r2SCAN+D4 predicts that Hf3NbTe2 (P4mm) has a computed band gap of 0.00 eV.

r2SCAN predicts that GaCuAg (No. 156) has a computed band gap of 0.00 eV.

DD-r2SCANH with spin-orbit coupling predicts that ordered Sn0.5Ge0.5Cl2 (No. 38) has a computed band gap of 2.18 eV.

PBEsol predicts that ScCd (Pm-3m) (on the lattice of AgCd) has a computed band gap of 0.00 eV.

r2SCAN+rVV10 predicts that Co4Cs3Se4Cl2 (No. 139) has a computed band gap of 0.00 eV.

HSE06 gives corundum-type V2O3 (R-3c) a computed band gap of 1.67 eV. In the lab, V2O3 (phase not stated) shows a band gap of 0.6 eV (approximate, insulating phase below about 150 K).

revPBE predicts that ZnPt (Pm-3m) has a computed band gap of 0.00 eV.

r2SCAN gives Pt6TaGd (No. 225) a computed band gap of 0.00 eV.

r2SCAN gives Re2Hf9U3 (No. 194) a computed band gap of 0.00 eV.

PBE0 gives CuLi2Sb (No. 216) (+2% [111] uniaxial strain, lateral dimensions fixed) a computed band gap of 1.40 eV.

HSE06 gives CeFr2I4Br2 (No. 12) a computed band gap of 1.88 eV.

LDA gives a two-dimensional structure of ordered NbSe0.5Te1.5 a computed band gap of 0.00 eV.

optB88-vdW gives Nb2SSe2Te (No. 156) ((0001) biaxial strain, ε∥ = +1%, ε⊥ = 0) a computed band gap of 0.00 eV.

PBE predicts that InAsO4 (indium(III) arsenate) (No. 152) has a computed band gap of 2.49 eV.

r2SCAN gives AlLi5S4 (No. 59) a computed band gap of 4.19 eV.

r2SCAN gives Pr2O2Se (P-3m1) (remark: 4f levels left out) a computed band gap of 2.52 eV.

HSE06@PBE gives Mg3STe2 (No. 119) a computed band gap of 2.91 eV.

HSE06 gives Bi2Cs2GeTe5 (No. 160) a computed band gap of 1.29 eV.

HSE06 gives LuRa2SbO6 (No. 225) a computed band gap of 5.00 eV.

PBE+D3 predicts that zinc-blende InP (F-43m) has a computed band gap of 0.56 eV. Experimentally, it has a band gap of 1.34 eV (zinc blende, 300 K).

HSE06@PBE gives LaLuO3 (lanthanum lutetium oxide) (No. 156) (+1% biaxial strain parallel to (0001)) a computed band gap of 5.88 eV. In experiments on LaLuO3 (Pnma), the optical gap is 5.6 eV (at an unstated temperature, on a single crystal).

PBE predicts that L12 ScAl3 (Pm-3m) has a computed band gap of 0.00 eV.

HSE06 predicts that ordered Sc0.5In0.5N (No. 33) has a computed band gap of 3.06 eV.

HSE06 gives Na3NXe (No. 221) a computed band gap of 0.68 eV.

r2SCANh predicts that RbLiLu2O4 (R-3m) has a computed band gap of 4.94 eV.

PBE gives PbPt2Pd5 (No. 123) a computed band gap of 0.00 eV.

HSE06 predicts that HoLiS2 (No. 166) (remark: 4f levels left out) has a computed band gap of 2.81 eV.

r2SCAN gives YSe2 (P21/c) a computed band gap of 0.28 eV.

DD-r2SCANH with spin-orbit coupling predicts that Cs2PoF6 (No. 225) has a computed band gap of 7.49 eV.

HSE06 gives Cs2SiF6 (Fm-3m) a computed band gap of 9.45 eV.

HSE06@PBE predicts that argutite (germania) (pressure: 8 GPa) has a computed band gap of 3.86 eV. Measurements on GeO2 (rutile, P42/mnm) at ambient pressure find a band gap of 4.68 eV (10 K, optical absorption).

r2SCAN predicts that ordered HgTe0.5Se0.5 (No. 156) has a computed band gap of 0.00 eV.